Calculated properties

formula, symmetry, case, experiment, functional, atomic volume [Å³ per atom]
ZrCoNiAl, "F4̄3m, cubic", -, -, PBE, 14.2
Sr, Im-3m, -, Sr (Fm-3m): volume = 56.32 Å³/atom (diffraction), PBEsol, 51.2
AgBi₂O₂Br₃, "I4/mmm, tetragonal", -, -, r2SCANh, 22.8
PtCuAl4, I422, -, -, PBEsol, 15.3
BeF₂, "Fm3̄m, cubic", -, BeF2 (P6222): volume = 12.43 Å³/atom (diffraction), r2SCAN, 7.7
AlB2N3, I-4m2, -1% biaxial strain in the (100) plane, -, LDA, 7.0
BaNiH3, Pm-3m, -, -, r2SCAN, 11.3
YAuSn, P63mc, -, volume = 22.87 Å³/atom (diffraction), r2SCAN, 23.5